{"compound": "PtLaO3", "space_group": "Pbcm", "system": "at 600 kelvin", "method": "DFT (r2SCAN)", "lattice thermal conductivity [W/(m K)]": 2.5, "isotopically pure lattice thermal conductivity [W/(m K)]": 2.5, "lattice thermal conductivity in 100 nm grains [W/(m K)]": 2.0, "lattice thermal diffusivity [mm²/s]": 0.95, "isochoric heat capacity [MJ/(m³ K)]": 2.61, "heat capacity weighted anharmonic linewidth percent of frequency": 5.1}
{"compound": "Ti6SnBi", "space_group": "Amm2", "method": "DFT (r2SCAN)", "volume [Å³/atom]": 18.4}
{"compound": "Zn3As2", "space_group": "P42/nmc", "method": "DFT (r2SCAN)", "volume [Å³/atom]": 20.3, "lab value": "volume 20.33 Å³/atom (diffraction)"}
{"compound": "(20-23)-oriented TlZnEr surface", "space_group": "P63/mmc", "system": "terminated by Zn over Er and Tl and, on the other side, terminated by Zn over Tl", "method": "DFT (r2SCAN)", "mean surface energy [J/m²]": 1.05, "mean tensile surface stress averaged over directions [N/m]": 0.8}
{"compound": "NiGaO3", "space_group": "P-1", "method": "r2SCAN+U", "quadrupole coupling size (Ga) [MHz]": 13.9, "highest NQR line (Ga) [MHz]": 7.84}
{"compound": "AcRbS2", "space_group": "R-3m", "method": "r2SCAN+rVV10", "field gradient Vzz (Rb) [×10²¹ V/m²]": -3.26, "field gradient's asymmetry (Rb)": 0.00, "quadrupole coupling size (Rb) [MHz]": 10.5, "highest NQR line (Rb) [MHz]": 5.27, "field gradient Vzz (Ac) [×10²¹ V/m²]": 14.7, "field gradient's asymmetry (Ac)": 0.00}
{"compound": "Ga4As3Bi", "space_group": "P-43m", "method": "DFT-PBEsol", "volume [Å³/atom]": 24.8}
{"compound": "(111)-oriented MgSrBaTeO6 surface", "space_group": "F-43m", "method": "HSE06, as a correction to r2SCAN", "remark": "from the mean of two faces 0.5 eV apart; about 2.2 eV more on a face of like energy", "surface electron affinity by HSE06 [eV]": 0.76, "surface ionisation energy by HSE06 at the most stable face [eV]": 5.09}
{"compound": "TiSi2/3C-SiC(110)", "method": "DFT (r2SCAN)", "interface energy [J/m²]": 2.29}
{"compound": "SnNi2Cd3O7", "space_group": "R-3m", "system": "start: HSE06", "method": "spin-polarised G₀W₀@HSE06", "margin from the conduction edge up to the lowest empty d level by G0W0 from HSE06 [eV]": 2.46}
{"compound": "RuFeSr2O6", "space_group": "P1", "method": "hybrid DFT (HSE06)", "theoretical least direct gap [eV]": 2.39}
{"compound": "wurtzite indium(III) arsenide", "space_group": "P63mc", "method": "PET-MAD-S 1.6+D3(BJ) (machine-learned potential)", "lowest optical phonon at the zone centre (negative if imaginary) [cm⁻¹]": 46.88}
{"compound": "NbCa3O5", "space_group": "P21", "method": "DFT (r2SCAN)", "theoretical least direct gap [eV]": 1.55}
{"compound": "PdSrTeO6", "space_group": "P312", "method": "DFT (r2SCAN)", "nearest neighbours (Te–O) [Å]": 1.94, "nearest neighbours (Pd–O) [Å]": 2.00, "nearest neighbours (Sr–O) [Å]": 2.52}
{"compound": "Cu3AgGa2Al2Te8", "space_group": "C2", "system": "-0.8% biaxial strain in the (001) plane", "method": "hybrid DFT (HSE06)", "theoretical smallest direct gap [eV]": 0.974, "energy relative to the unstrained cell [meV/atom]": 0.617, "mean in-plane stress, positive in tension [GPa]": -0.791}
{"compound": "CoFe", "space_group": "Imma", "method": "r2SCAN with spin–orbit coupling", "magnetic anisotropy constant [MJ/m³]": 0.098, "magnetic anisotropy energy [meV per magnetic atom]": 0.0070, "magnetic anisotropy field [T]": 0.10, "magnetic hardness parameter": 0.14, "bound on the energy product [kJ/m³]": 188, "spin magnetisation [T]": 2.42, "lab value": "Fe0.5Co0.5 (alloy): magnetic anisotropy constant -0.0068 MJ/m³ (293 K, K1; composition in %); CoFe (phase not stated): saturation magnetisation 2.4 T (298 K)"}
{"compound": "IrCa3Ba", "space_group": "Pm-3m", "method": "DFT (r2SCAN)", "shear modulus [GPa]": 16.3, "Young's modulus [GPa]": 41.5, "Poisson ratio": 0.27, "density [g/cm³]": 4.06, "hydrostatic bulk modulus [GPa]": 30.6, "universal anisotropy index": 0.55}
{"compound": "disodium tellurate", "space_group": "Pbcn", "system": "p-type transport", "method": "r2SCAN with spin–orbit coupling", "remark": "The holes are so heavy that they may hop rather than move in bands, which the calculation assumes", "Seebeck coefficient at 900 K (doping 1e+18 per cm³) [μV/K]": 827, "Seebeck coefficient at 900 K (doping 1e+19 per cm³) [μV/K]": 628, "Seebeck coefficient at 900 K (doping 1e+20 per cm³) [μV/K]": 430, "Seebeck coefficient at 900 K (doping 1e+21 per cm³) [μV/K]": 231}
{"compound": "Ni5CuSbSe2", "space_group": "I-4m2", "method": "derived from a Pourbaix diagram (r2SCAN, with tabulated energies of ions and oxides)", "largest driving force per Ni atom to decompose in water at pH 14 from −0.2 to 0.2 V [eV]": 0.31}
{"compound": "MgSr2TeO6", "space_group": "C2/m", "method": "hybrid DFT (HSE06)", "theoretical least direct gap [eV]": 4.58, "theoretical band gap with spin-orbit coupling [eV]": 4.59, "theoretical least direct gap with spin-orbit coupling [eV]": 4.59}
{"compound": "C14 Laves phase Pb2K", "method": "DFT (r2SCAN)", "width of hyperbolic range [eV]": 0.00, "mean interband ε2 from 800 to 2500 nm": 41}
{"compound": "alpha-zinc dichloride", "method": "r2SCAN+rVV10", "gap slope with pressure [meV/GPa]": -38.1, "theoretical gap slope with log volume [eV]": 0.59, "theoretical least direct gap slope with log volume [eV]": 0.59, "hydrostatic bulk modulus [GPa]": 15.4, "lab value": "ZnCl2 (low-pressure phase): bulk modulus 15.1 GPa"}
{"compound": "Sn2Ni3Cu3", "space_group": "Fmmm", "method": "DFT (r2SCAN)", "lowest optical phonon at the zone centre (negative if imaginary) [cm⁻¹]": 59.76}
{"compound": "lead zirconium oxide", "space_group": "Amm2", "system": "Pb 4f core-level photoemission, reference: lead, in space group 225", "method": "DFT (r2SCAN)", "binding energy from the valence band top [eV]": 136.65, "binding energy shift [eV]": -0.25, "initial state part of the shift [eV]": -1.79, "screening part of the shift [eV]": 1.54}